How well do first-principles methods describe FePS3 (C2/m)?

### Density
| source | value | notes |
|---|---|---|
| rev-vdW-DF2 | 3.271 g/cm³ | calculated |
| rVV10 | 3.094 g/cm³ | calculated |
| r2SCAN+rVV10 | 3.14 g/cm³ | calculated |
| r2SCAN | 2.98 g/cm³ | calculated |
| measured | 3.1 g/cm³ | X-ray density, X-ray diffraction |

### Bulk modulus
| source | value | notes |
|---|---|---|
| r2SCAN+rVV10 | 36.8 GPa | calculated |
| measured | 61.1 GPa | low-pressure layered honeycomb phase, monoclinic, synchrotron powder XRD |

### Highest zone-center phonon (calculated without LO-TO splitting)
| source | value | notes |
|---|---|---|
| PBE | 551 cm⁻¹ | calculated |
| LDA | 476 cm⁻¹ | calculated |
| optB86b-vdW | 512 cm⁻¹ | calculated |
| PBEsol, harmonic, on the crystal relaxed again in that | 555 cm⁻¹ | calculated |
| rVV10 | 526.2 cm⁻¹ | calculated |
| vdW-DF-cx | 508 cm⁻¹ | calculated |
| PET-OMat, harmonic, on a structure that the potential relaxed and DFT didn't | 550 cm⁻¹ | calculated |
| PBE+U | 552 cm⁻¹ | calculated |
| MS2 | 625 cm⁻¹ | calculated |
| vdW-DF3-opt2 | 506 cm⁻¹ | calculated |
| r2SCAN+rVV10 | 571 cm⁻¹ | calculated |
| optB88-vdW | 516 cm⁻¹ | calculated |
| PBEsol | 504 cm⁻¹ | calculated |
| revPBE | 547 cm⁻¹ | calculated |
| measured | 579 cm⁻¹ | single crystal, 295 K, Raman |

### Volume
| source | value | notes |
|---|---|---|
| HSE06 | 22.43 Å³/atom | calculated |
| r2SCANh | 20.61 Å³/atom | calculated |
| BEEF-vdW | 21.15 Å³/atom | calculated |
| HSEsol | 20.02 Å³/atom | calculated |
| LAK | 20.76 Å³/atom | calculated |
| r2SCAN+rVV10 | 19.36 Å³/atom | calculated |
| r2SCAN | 20.32 Å³/atom | calculated |
| rev-vdW-DF2 | 18.58 Å³/atom | calculated |
| RPBE | 25.89 Å³/atom | calculated |
| revPBE | 27.97 Å³/atom | calculated |
| rVV10 | 19.64 Å³/atom | calculated |
| PBE0 | 22.46 Å³/atom | calculated |
| PBE+U | 23.47 Å³/atom | calculated |
| PBE | 22.42 Å³/atom | calculated |
| measured | 19.57 Å³/atom | diffraction |
| measured | 19.73 Å³/atom | diffraction |